Simulation summary

[r2SCAN+U and HSE06] CaMgNiF6 in P-31c: optical dielectric constant = 2.07, lattice contribution to the permittivity ε_latt = 3.57, index of refraction (n) = 1.44, n_max − n_min = 0.018, below-gap reflectance = 0.032, electronic polarizability = 7.10 Å³ per formula unit
[DFT-r2SCAN] Cs2ZrW3O12 in C2: theoretical energy gap = 3.4 eV [experimental value: CsZr0.5W1.5O6 (alloy, Fd-3m): band gap 3.5 eV (diffuse reflectance)]
[DFT-r2SCAN] YGaAl2 in Cmcm: DOS(E_F) = 0.61 per eV per atom
[r2SCAN with HSE06 band edges] Bi2Al4O9 in Pbam, Fe_Al, site 4e at 0 0 0.26: ZPL of the conduction-band-to-defect transition (initial charge state +1) = 2.82 eV, d_FC (electron capture, initial charge state +1) = 1.14 eV, mean energy of the phonons coupled to electron capture by a center of charge +1 = 78 meV, HR factor S, lower limit (e⁻ capture, charge state +1) = 14.6, vertical emission energy for radiative electron capture by the +1 state = 1.68 eV
[r2SCAN with HSE06 band edges] largely disordered PtZr on an a-Al2O3 substrate, with 4.5 O/nm² at the interface (remark: a learned potential made the glass; doubtful): p-type Schottky barrier height = 4.188 eV
[DFT-r2SCAN] Ca4Pd7Au6 in Im-3m: wavelength of the dip in R(λ) = 580 nm, R_min at the reflectivity dip = 46 %
[DFT-r2SCAN] YMg11Ag in C2/m (remark: metallic, and in good metals electrons carry most of the heat): ratio of bulk modulus to shear modulus = 1.40, compressional wave velocity = 5.78 km s⁻¹, transverse sound velocity = 3.50 km s⁻¹, average sound velocity = 3.87 km s⁻¹, Debye temperature θ_D = 407 K, glass limit of κ_lat = 0.89 W m-1 K-1
[r2SCAN shifted to the HSE06 gap] CsRb2YF6 in C2/m: static refractive index n(0) = 1.43, optical dielectric constant = 2.04, refractive index at a wavelength of 589 nm = 1.44, long-wavelength birefringence = 0.003, birefringence (λ = 589 nm) = 0.003, V-number = 89
[DFT-HSE06] ordered MgTe0.5Se0.5 in P3m1, F_Se: (+/-) thermodynamic transition level above the valence band edge = 2.31 eV, (+/-) thermodynamic transition level below the conduction band edge = 0.35 eV
[DFT-r2SCAN] PdAlSi in F-43m: reflectivity at 450 nm = 35 %, reflectivity at 550 nm = 20 %, reflectivity at 633 nm = 52 %, reflectivity at 650 nm = 61 %
[DFT-r2SCAN] BaPdPtO6 in P312, at 300 K: lattice thermal conductivity κ_L of an individual 100 nm crystallite along the a axis = 5.8 W m-1 K-1, lattice thermal conductivity along the b axis within a single 100 nm grain = 5.8 W m-1 K-1, lattice thermal conductivity κ_L of an individual 100 nm crystallite along the c axis = 2.1 W m-1 K-1
[HSE06 with spin–orbit coupling] Sr2MgP2 in Cmc21, mobile electrons: thermopower at 600 K for a doping level of 1e+18 cm⁻³ = -495 uV/K, thermopower at 600 K for a doping level of 1e+19 cm⁻³ = -300 uV/K, thermopower at 600 K for a doping level of 1e+20 cm⁻³ = -133 uV/K, thermopower at 600 K for a doping level of 1e+21 cm⁻³ = -64 uV/K
[DFT-r2SCAN] Sr4GeN4 in C2/c: nearest-neighbour bond length d(Ge–N) = 1.91 Å, nearest-neighbour bond length d(Sr–N) = 2.46 Å
[DFT-r2SCAN] elpasolite Cs2NaBiF6 in Fm-3m: optical dielectric constant = 2.40, lattice contribution to the permittivity ε_latt = 6.28, index of refraction (n) = 1.55, n_max − n_min = 0.000, below-gap reflectance = 0.047, electronic polarizability = 14.6 Å³ per formula unit
[DFT-r2SCAN] Li2ZnSiO4 in P21/c: r.m.s. amplitude of vibration of silicon parallel to the a axis at 298 K = 0.066 Å, Si rms displacement from equilibrium along b, ⟨u_b²⟩^(1/2), at 298 K = 0.066 Å, √⟨u_c²⟩ of Si at 298 K = 0.070 Å, r.m.s. amplitude of vibration of oxygen parallel to the a axis at 298 K = 0.086 Å, O rms displacement from equilibrium along b, ⟨u_b²⟩^(1/2), at 298 K = 0.082 Å, √⟨u_c²⟩ of O at 298 K = 0.086 Å
[r2SCAN+D3(BJ)] Nb2ZrSe6 in C2/m: DOS near E_F (about ±0.2 eV) = 0.534 states/eV per atom
[r2SCAN+rVV10 with HSE06 band edges] perovskite KMgH3(110)/cubic ZnSe(110): band offset VBM(KMgH3) − VBM(ZnSe) = -1.41 eV, band offset CBM(KMgH3) − CBM(ZnSe) = -0.140 eV
[DFT-r2SCAN] KLiTmF5 in P21/c: elastic constant C11 = 98.9 GPa, elastic constant C12 = 39.9 GPa, elastic constant C13 = 52.0 GPa, elastic constant C22 = 91.4 GPa, elastic constant C23 = 35.8 GPa, elastic constant C33 = 115 GPa
[DFT-r2SCAN] CuZnP2O7 in P-1, at 300 K: lattice thermal conductivity κ_L of an individual 100 nm crystallite along the a axis = 4.0 W m-1 K-1, lattice thermal conductivity along the b axis within a single 100 nm grain = 4.0 W m-1 K-1, lattice thermal conductivity κ_L of an individual 100 nm crystallite along the c axis = 2.2 W m-1 K-1
[DFT-r2SCAN] Sc6PSe2S3 in C2/m: nearest-neighbour bond length d(Sc–P) = 2.57 Å, nearest-neighbour bond length d(Sc–S) = 2.57 Å, nearest-neighbour bond length d(Sc–Se) = 2.75 Å
[r2SCAN+rVV10] Ba5As4 in Cmce: elastic constant C44 = 15.8 GPa, elastic constant C55 = 22.1 GPa, elastic constant C66 = 10.3 GPa
[DFT-r2SCAN] GdLuS3 in Cmcm: bulk elastic modulus = 83 GPa
[DFT-r2SCAN] LaSc3S6 in P21/m: electron density-of-states effective mass = 0.90 mₑ, effective density of states in the conduction band at room temperature = 2.1e+19 cm⁻³, energy distance from the lowest conduction band to the next = 0.54 eV, effective mass (holes) = 0.61 mₑ, hole DOS mass m_dh = 0.72 mₑ, effective density of states in the valence band at room temperature = 1.5e+19 cm⁻³
[DFT-HSE06] strontium stannate (SrSnO3) in Imma, N_O, site 8g at 0.25 0.04 0.25 (remark: The perfect crystal gains by a distortion that a defect or a carrier set off in another calculation, so it is probably unstable at 0 K, and these numbers are for the undistorted form): (+/0) thermodynamic transition level above the valence band edge = 1.28 eV, (+/0) thermodynamic transition level below the conduction band edge = 2.19 eV, (0/-) thermodynamic transition level above the valence band edge = 2.24 eV, (0/-) thermodynamic transition level below the conduction band edge = 1.23 eV
[rev-vdW-DF2] In4Ga2Te3Se3 in P3m1, +1.2% biaxial strain in the (0001) plane: volume per atom = 32 Å3/atom
[PET-OMat-S (machine-learned potential)] Mg2Rh4SnGe in P4/mmm, C_i^0, 32-atom cell, from the pure elements: E_form = 3.0 eV
[DFT-HSE06] Y2Cr2O7 in I41/a: optical dielectric constant = 5.89, index of refraction (n) = 2.43, n_max − n_min = 0.005, below-gap reflectance = 0.173, electronic polarizability = 18.2 Å³ per formula unit
[DFT-r2SCAN] Ca6MnN5 in P63/mcm: first moment of the normalized calcium partial phonon density of states = 211 cm⁻¹, first moment of the normalized manganese partial phonon density of states = 310 cm⁻¹, first moment of the normalized nitrogen partial phonon density of states = 396 cm⁻¹
[r2SCAN with HSE06 band edges] NaPrO2 in I41/amd, V_O (remark: further charges may be stable): number of singly occupied orbitals in the +2 charge state = 0.00, number of singly occupied orbitals in the +1 charge state = 1, number of singly occupied orbitals in the 0 charge state = 0.00
[r2SCAN+rVV10] Ag2CuSbSe4 in I-42m: mean force-constant self-term for Ag = 54 N/m, mean force-constant self-term for Cu = 67 N/m, mean force-constant self-term for Sb = 170 N/m, mean force-constant self-term for Se = 106 N/m
[r2SCAN+rVV10] trigonal SiO2(10-10) with a hexagonal AlN(10-10) overlayer, coincidence cell 2: minimum interfacial distance = 1.72 Å
[DFT-r2SCAN] Ca3Ga2Al4 in C2/m: elastic constant C44 = 44.8 GPa, elastic constant C55 = 29.5 GPa, elastic constant C66 = 47.8 GPa, elastic constant C15 = -7.0 GPa, elastic constant C25 = -4.7 GPa, elastic constant C35 = -20.9 GPa